spinel MnFe2O4: calculated and measured properties

Formation energy
- calculated, PBE+U: -1.843 eV/atom
- calculated, B3LYP: -1.911 eV/atom
- calculated, HSE06: -1.852 eV/atom
- calculated, rVV10: -1.492 eV/atom
- calculated, LAK: -1.948 eV/atom
- calculated, r²SCAN0: -2.133 eV/atom
- calculated, PET-OMATPES (a learned potential that was trained on r²SCAN), at its own relaxed structure and not DFT's: -1.679 eV/atom
- calculated, BEEF-vdW, with its ensemble's spread: -1.428 eV/atom
- calculated, BLYP: -1.473 eV/atom
- calculated, vdW-DF2: -1.652 eV/atom
- calculated, r²SCAN: -1.788 eV/atom
- calculated, PBE0: -1.862 eV/atom
- calculated, GGA-PBEsol: -1.335 eV/atom
- calculated, GGA-PBE: -1.332 eV/atom
- experiment: -1230 kJ/mol, or -1.82 eV/atom (formation enthalpy, 298 K, thermochemical tables)

Density
- calculated, r²SCAN+rVV10: 5.11 g/cm³
- calculated, r²SCAN+U+rVV10: 4.97 g/cm³
- calculated, GGA-PBE: 5.08 g/cm³
- calculated, r²SCAN: 5.06 g/cm³
- calculated, r²SCAN+U: 4.93 g/cm³
- calculated, HSE06: 4.97 g/cm³
- experiment: 4.99 g/cm³ (polycrystal, X-ray density)

Volume
- calculated, PET-OMATPES (a learned potential that was trained on r²SCAN), at its own relaxed structure and not DFT's: 10.73 Å³/atom
- calculated, optB86b-vdW: 10.51 Å³/atom
- calculated, BLYP: 11.09 Å³/atom
- calculated, LAK: 11.2 Å³/atom
- calculated, HSE06: 11 Å³/atom
- calculated, PBE0: 11 Å³/atom
- calculated, r²SCAN+rVV10: 10.71 Å³/atom
- calculated, GGA-PBE: 10.77 Å³/atom
- calculated, r²SCAN+U+rVV10: 11 Å³/atom
- calculated, MACE-MPA-0 (machine-learned potential): 11.81 Å³/atom
- calculated, r²SCAN+U: 11.09 Å³/atom
- calculated, r²SCAN: 10.81 Å³/atom
- calculated, rev-vdW-DF2: 10.54 Å³/atom
- calculated, GGA-PBEsol: 10.26 Å³/atom
- experiment: 10.96 Å³/atom (diffraction)

Lattice constant a
- calculated, rVV10: 8.467 Å
- calculated, optB86b-vdW: 8.38 Å
- calculated, GGA-PBEsol: 8.313 Å
- calculated, PBE+U: 8.626 Å
- calculated, PBE0: 8.508 Å
- calculated, vdW-DF2: 8.599 Å
- calculated, vdW-DF-cx: 8.353 Å
- calculated, BLYP: 8.533 Å
- calculated, GGA-PBE: 8.448 Å
- calculated, r²SCAN: 8.459 Å
- calculated, RPBE: 8.558 Å
- calculated, r²SCAN0: 8.482 Å
- calculated, HSE06: 8.508 Å
- calculated, r²SCAN+D4: 8.456 Å
- experiment: 8.499 Å (jacobsite, spinel, 298 K, X-ray diffraction)
- experiment: 8.5 Å

Net moment
- calculated, r²SCAN+D4: 0.714 μB/atom
- calculated, revPBE: 0.714 μB/atom
- calculated, AM05: 0.714 μB/atom
- calculated, r²SCANh: 0.714 μB/atom
- calculated, optB88-vdW: 0.714 μB/atom
- calculated, HSE06: 0.714 μB/atom
- calculated, GGA-PBEsol: 0.714 μB/atom
- calculated, LDA: 0.68 μB/atom
- calculated, SCAN: 0.714 μB/atom
- calculated, r²SCAN: 0.714 μB/atom
- calculated, HSEsol: 0.714 μB/atom
- calculated, GGA-PBE: 0.714 μB/atom
- calculated, r²SCAN+U: 0.714 μB/atom
- calculated, PBE0: 0.714 μB/atom
- experiment: 0.657 μB (saturation moment per atom, spinel)
- experiment: 0.714 μB (saturation moment per atom, spinel, 0 K)

Static dielectric constant
- calculated, HSEsol: 17.6
- calculated, PBE+U: 20
- calculated, r²SCAN+U, with HSE06's ε∞: 16.5
- calculated, r²SCAN+U and HSE06: 16.5
- calculated, HSE06: 18
- calculated, B3LYP: 23.5
- calculated, PBE0: 18.2
- experiment: 9.3 (polycrystal, 298 K)
- experiment: 15 (jacobsite, mineral, radio to microwave frequency)